Calculated properties

According to rev-vdW-DF2, PtPd2Cd (P4/mmm, no. 123) has a compression modulus of 164 GPa. According to r²SCAN, Cu3FeS4 (P3m1, no. 156) has a compression modulus of 82 GPa. At the r²SCAN level, Zr2RuSi2 (C2/m, no. 12) shows a compression modulus of 169 GPa. At the GGA-PBEsol level, TaNb2W8 (C2/m, no. 12) shows a compression modulus of 285 GPa. At the r²SCAN level, Ba2IrO4 (I4/mmm) shows a compression modulus of 125 GPa. When Ag (fcc, Fm-3m) is measured, the bulk modulus is 104 GPa. According to SevenNet-l3i5 (machine-learned potential), hcp elemental silver (P63/mmc, no. 194) has a compression modulus of 92 GPa. At the r²SCAN level, BaPdGa2Ge (I4mm, no. 107) shows a compression modulus of 68 GPa. In experiments on Nb2CAs (P63/mmc), the bulk modulus is 224 GPa (295 K, synchrotron X-ray diffraction in a diamond anvil cell to 41 GPa). According to vdW-DF-cx, Nb2CAs MAX phase (P63/mmc) has a compression modulus of 220 GPa. According to r²SCAN, Sm3MnAlS7 (P63, no. 173) has a compression modulus of 64 GPa. According to GGA-PBEsol, Al3AsSb2 (Pmm2, no. 25) has a compression modulus of 59 GPa. At the r²SCAN level, Sc3Pd2Pt (P4/mmm, no. 123) shows a compression modulus of 131 GPa. At the GGA-PBEsol level, Sr2Mg2HfScAu4 (C222, no. 21) shows a compression modulus of 67 GPa. According to r²SCAN, Sc5Cu4In (P4/mmm, no. 123) has a compression modulus of 90 GPa. At the r2SCAN+D4 level, TeSe2 (R-3m, no. 166) shows a compression modulus of 28 GPa. At the r2SCAN+rVV10 level, Ba2Ag3InBi4 (P-4m2, no. 115) shows a compression modulus of 49 GPa. At the r2SCAN+rVV10 level, AgRh2F12 (P-1, no. 2) shows a compression modulus of 24 GPa. At the r²SCAN level, ScOsGe (P-62m) shows a compression modulus of 179 GPa. According to r²SCAN, Ta2RhCu (P4mm) has a compression modulus of 226 GPa. According to r²SCAN, Pt3SeS2 (C2/c, no. 15) has a compression modulus of 133 GPa. At the r²SCAN level, CaMg3Cu (Cmmm, no. 65) shows a compression modulus of 40 GPa. At the r²SCAN level, Ba8IrAgAu2 (P2/m, no. 10) shows a compression modulus of 18 GPa. Experimentally, TlBiSe2 (R-3m) has a bulk modulus of 35.1 GPa (powder, equation of state under pressure). According to r2SCAN+rVV10, thallium bismuth selenide (R-3m, no. 166) has a compression modulus of 43 GPa. At the r2SCAN+rVV10 level, LaSiTe3 (P21/c, no. 14) shows a compression modulus of 39 GPa. At the PET-OMat-S (machine-learned potential) level, LaZnNb2O7Cl (P4/mmm, no. 123) shows a compression modulus of 136 GPa.